First-principles data

r2SCAN+U predicts that MgMn2V2O8 (Amm2) has a gap slope with pressure of -54.0 meV/GPa, a calculated gap slope with log volume of 5.52 eV, a calculated least direct gap slope with log volume of 4.75 eV, a log moment slope with log volume of 0.10 and a hydrostatic bulk modulus of 102 GPa. r²SCAN gives trigonal F6 Hg1 Li1 Tl1 (P3̄1c, No. 163) an electron density of states mass of 0.49 m_e, an effective density of conduction states at 300 K of 8.6e+18 per cm³, a distance to the next conduction band of 1.44 eV, a hole mass of 2.4 m_e, a hole density of states mass of 11 m_e and an effective density of valence states at 300 K of 8.7e+20 per cm³. r2SCAN with HSE06 band edges gives Sc on W's site in Sc2WO6 (P42/mnm) (remark: further charges may be stable) an emission width at 300 K (electron capture at charge -2) of 0.64 eV. BEEF-vdW gives rhombohedral Ca3 Li1 O6 Os1 (R3̄c, No. 167) a volume of 12.6 Å³/atom. When Ca3 Li1 O6 Os1 (R-3c) is measured, the volume is 12.17 Å³/atom (290 K, diffraction). r2SCAN+rVV10 predicts that triclinic F7 Pb1 Sb1 (P1̄, No. 2) has an isochoric specific heat at 298 K of 0.404 J/(g K). r2SCAN+U gives rhombohedral Ce1 I6 Li1 Na2 (R3, No. 146) a site moments (Ce) of 1.03 μB. rev-vdW-DF2 predicts that triclinic Br2 Cl1 Y1 (P1, No. 1) (remark: doubtful) has a mean electron mass of 1.78 m_e. r²SCAN gives hexagonal Ag1 In1 Zr1 (P6̄m2, No. 187) a states at the Fermi level of 0.29 per eV per atom. HSE03 gives ScCoIr2B2 (Cccm) (+2% biaxial strain in the (010) plane) a density of states within about 0.4 eV of the Fermi level of 0.294 states/eV per atom, an energy relative to the unstrained cell of 13.91 meV/atom and a mean in-plane stress, positive in tension of 9.078 GPa. r²SCAN gives orthorhombic B1 Ni3 Y1 (Imma, No. 74) an interband ε2 (3 eV) of 10 and an interband ε2 (5 eV) of 6.5. PET-OMat-S (machine-learned potential) gives tetragonal In1 Ni6 Ti1 (P4/mmm, No. 123) a lowest optical phonon at the zone centre (negative if imaginary) of 114.7 cm⁻¹. r²SCAN predicts that orthorhombic Fe5 Ga7 Zr1 (Imm2, No. 44) has a volume of 14.2 Å³/atom. r²SCAN gives orthorhombic Al1 Ca2 O5 Sc1 (Pnma, No. 62) a shear modulus of 69 GPa and a Young's modulus of 176 GPa. r²SCAN predicts that orthorhombic Fe5 Ge1 (Cmmm, No. 65) has a states at the Fermi level per eV per atom of its element (Fe 3d) of 0.52, a states at the Fermi level per eV per atom of its element (Ge 4s) of 0.046 and a states at the Fermi level per eV per atom of its element (Ge 4p) of 0.24. r2SCAN+rVV10 predicts that the Ti(0001)/WB₂(0001) interface has a work of separation of 7.61 J/m², a shortest distance across of 2.31 Å and a contact potential of -1.85 eV. r²SCAN predicts that orthorhombic Ti (Cmcm, No. 63) has a reflectance (450 nm) of 56 %, a reflectance (550 nm) of 56 %, a reflectance (633 nm) of 59 % and a reflectance (650 nm) of 59 %.